Calculated properties

When BaNb₂O₆Sr (P4/mmm) is calculated with DFT (r2SCAN), the volume is 13 Å³ per atom. We ran MACE-MPA-0 (machine-learned potential) on Sc2C (Pnnm) (remark: doubtful) and found that its volume is 17 Å³ per atom. We ran r2SCAN+rVV10 on BGeTa₄ (P4/mcc) and found that its volume is 15 Å³ per atom. When InAlP2 (P-4m2) (+1.5% biaxial strain in the (100) plane) is calculated with GFN1-xTB (tight binding), the volume is 24 Å³ per atom. We ran DFT (r2SCAN) on BaIrO₆Sr₂ (P2₁/c) and found that its volume is 16 Å³ per atom. We ran WC on LiIn3 (I4/mmm) and found that its volume is 22 Å³ per atom. We ran DFT (PBEsol) on CoSe₂V₆ (P6̄2m) and found that its volume is 13 Å³ per atom. We ran DFT (r2SCAN) on Y3Te2 (R-3m) and found that its volume is 31 Å³ per atom. When Mn2Ir5ZnB2 (P4/mbm) is calculated with DFT (r2SCAN), the volume is 13 Å³ per atom. We ran r2SCAN+rVV10 on As₂Cs₂HgK₂ (R3̄m) and found that its volume is 42 Å³ per atom. We ran DFT (r2SCAN) on Ca5Pa3N8 (R-3m) and found that its volume is 15 Å³ per atom. We ran DFT (PBEsol) on Ag₂CsO₈P₂Sc (P3̄m1) and found that its volume is 14 Å³ per atom. We ran EAM (force field) on Ti3Fe2Pd (P4/mmm) (+3% biaxial strain in the (001) plane) and found that its volume is 15 Å³ per atom. When BaBi₂CaZn (Cmc2₁) (+0.5% biaxial strain in the (001) plane) is calculated with PET-OMAD-S+D3(BJ) (machine-learned potential), the volume is 30 Å³ per atom. When Ni2P2O7 (P21/c) is measured, the volume is 10.71 Å³/atom (diffraction). We ran PET-OMat-S (machine-learned potential) on Ni2P2O7 (C2/m) and found that its volume is 11 Å³ per atom. We ran DFT (r2SCAN) on AsCd₂Ge₂P₃ (Pc) and found that its volume is 23 Å³ per atom.